Simulation summary

NaCl-type MgTe by GGA-PBE → arithmetic mean of the Voigt and Reuss shear moduli 31.19 GPa, polycrystalline Young's modulus (Hill) 76.44 GPa, second-order elastic constant C11 90.28 GPa, second-order elastic constant C12 24.44 GPa, second-order elastic constant C44 30.09 GPa
CsCl-type MoTa by GGA-PBEsol → formation energy per atom -0.19 eV per atom
HgNbO3 (P21/c) by r²SCAN → net spin moment 0.00 μ_B/atom
ClOSc (Pmmn) by r2SCAN+rVV10 → energy per unit area required to peel a layer from the bulk 12.7 meV/Å^2
(H3O)2Ca(SO4)2 (P-1) by r2SCAN+D3 → formation energy per atom -1.55 eV per atom
CaF2-type Ga2Pt, +1% biaxial strain in the (110) plane by GGA-PBE → computed band gap 0.00 eV [measured: unstrained Ga2Pt (CaF2 type, Fm-3m): band gap 0 eV (a metal, no gap)]
CoGe (P6/mmm) by r²SCAN → net spin moment 0.00 μ_B/atom
Ga2AlAs3 (I-4m2), +2.25% uniaxial strain along [100], other dimensions held by PBE0 → computed band gap 2.04 eV
Ca2Pd9Zn8 (R-3m) by r²SCAN → atomic volume 16.6 Å³/atom
O12Ru2Sr3Tc2 (P-4) by r²SCAN → computed band gap 0.00 eV
CuO6Pb2Te (I4/m) by r2SCAN+rVV10 → computed band gap 1.29 eV
Zn2In(BO3)Br2 (R3) by r²SCAN → crystallographic density Dx 3.68 g/cm^3, decomposition energy ΔEd (compound minus competing phases) 7 meV atom⁻¹, E_coh 4.15 eV per atom
KH2SI (Pmma) by r2SCAN+rVV10 → formation energy per atom -0.75 eV per atom
B3Be3LuZr2 (P-6m2) by r²SCAN → width of the hyperbolic energy window 0.00 eV, CIELAB chroma 30, CIELAB lightness 79, a* -3, color coordinate b* 30, plasma energy (minimum over polarisation directions) 3.72 eV
blue gold (AuIn2), -1% biaxial strain in the (001) plane by r²SCAN → computed band gap 0.00 eV [measured: unstrained AuIn2 (Fm-3m): band gap 0 eV (a metal, no gap)]
Hg2NaSr (P4/nmm) by r²SCAN → crystallographic density Dx 7.48 g/cm^3, decomposition energy ΔEd (compound minus competing phases) 23 meV atom⁻¹, E_coh 1.35 eV per atom, N(EF) 0.63 per eV per atom
O3ZnZr (R3c) by DD-r2SCANH with spin-orbit coupling → computed band gap 6.38 eV
CsCuTe3Zr (P2/m) by r2SCAN+rVV10 → crystallographic density Dx 5.62 g/cm^3, decomposition energy ΔEd (compound minus competing phases) 31 meV atom⁻¹, E_coh 4.01 eV per atom, N(EF) 0.09 per eV per atom
C2NbTi (R-3m), on the lattice of TiCrC2 by MS2 → density of states N(E) averaged over approximately EF ± 0.2 eV 0.265 states/eV per atom, average electron speed at the Fermi level 7.136 10⁵ m/s
NaBiTi2O6 (P4mm), +1.5% biaxial strain in the (001) plane by DFT-LDA → lowest optical-branch frequency at the BZ center (negative for an imaginary mode) 22.21 cm^-1, ⟨ε∞⟩ 6.239, long-wavelength refractive index n∞ averaged over polarisation directions 2.498, extraordinary minus ordinary refractive index -0.058 [measured: Na0.5Bi0.5TiO3 (alloy, R3c): refractive index 2.346 (film, at 2066 nm, ellipsometry)]
Na4Al3Ge3O12I (P-43n) by r²SCAN → max. k_t² 1.8 %, largest d33 over all crystal orientations 4.7 pC/N, e33,max 0.29 C m⁻², largest transverse piezoelectric stress coefficient e31,f of a film clamped in plane 0.26 C m⁻², highest longitudinal piezoelectric g constant 95.2 mV m/N, highest thin-film figure of merit for energy harvesting (e31,f²/ε) 1.4 GPa
Cd2Li5 (R-3m) by DFT-LDA → formation energy per atom -0.21 eV per atom
NaNbO3 (Pm-3m) by GGA-PBE → elastic shear modulus 103 GPa, Young's modulus E 261 GPa
GeMg2O6Ti (R3), neutral fluorine in an interstitial position (F_i), 40-atom cell by GGA-PBE → total spin moment ms of the cell 1 Bohr magnetons, highest spin magnetic moment among all atomic sites 0.176 Bohr magnetons